1. Ta₂C [Pnnm]: PBEsol+SOC resistivity at 300 K (a) 31 μΩ cm, resistivity at 300 K (b) 33 μΩ cm, resistivity at 300 K (c) 38 μΩ cm; vs experiment: Ta2C (hexagonal L'3 type, P63/mmc): resistivity 80 μΩ cm
2. Cu₃Ag₂Au₃ [Immm]: r²SCAN states at the Fermi level 0.27 per eV per atom
3. TeSe₂ [P2₁]: r²SCAN+SOC (remark: The undoped crystal's own electrons and holes change the coefficient by 10 μV/K or more up to 10¹⁸ per cm³ at 900 K, and the second set's often at heavier doping and lower temperature too. Those values hang on the gap, and on giving electrons and holes the same relaxation time. r2SCAN usually makes a gap too narrow. HSE06 gives these bands a gap of 1.25 eV) undoped conductivity over relaxation time (best conducting, 600 K) 0.0022 ×10¹⁸ per Ω m s, undoped conductivity over relaxation time (best conducting, 900 K) 0.075 ×10¹⁸ per Ω m s, undoped conductivity over relaxation time (second, 600 K) 0.0017 ×10¹⁸ per Ω m s, undoped conductivity over relaxation time (second, 900 K) 0.055 ×10¹⁸ per Ω m s, undoped conductivity over relaxation time (third, 600 K) 0.0014 ×10¹⁸ per Ω m s, undoped conductivity over relaxation time (third, 900 K) 0.048 ×10¹⁸ per Ω m s
4. BaLa₅Hf₁₂N₁₈ [C2/m]: r²SCAN net moment 0.00 μB/atom
5. Ni4Pd11ZnSe2 [P4/mmm]: r²SCAN density 10.21 g/cm³, energy above competing phases 47 meV/atom, cohesive energy 4.04 eV/atom
6. CuCrSe2 [R3m]: r²SCAN Neel temperature 70 K, mean field temperature 215 K, Curie Weiss temperature 215 K, magnon bandwidth 59 meV; vs experiment: Néel temperature 55 K (for Cr, of the Cr moments)
7. TlPuSe₄ [P4/nbm]: r²SCAN+rVV10 energy above hull 21 meV/atom, cohesive energy 3.76 eV/atom, density 7.81 g/cm³, formation energy with spin-orbit coupling -0.904 eV/atom
8. Hg₃Ga₂Sn₆I₁₄Br₂Cl₈ [P1̄]: r²SCAN calculated band gap 2.50 eV
9. AgInSnS₄ [Imma]: a model fitted to full electron-phonon transport (PBEsol, on bands fitted to HSE06's) best power factor with electrons, as a mean over directions, by a model fitted to full matrix elements 5.2 μW/(cm K²)
10. C₅H₉O₂N [P2₁/c]: r²SCAN+rVV10 bulk modulus 19 GPa
11. SrHf4S8 [C2/m]: r²SCAN+rVV10 volume 24.9 Å³/atom
12. Y₂Ir₂Al₃ [C2/m]: r²SCAN reflectance (450 nm) 43 %, reflectance (550 nm) 47 %, reflectance (633 nm) 52 %, reflectance (650 nm) 53 %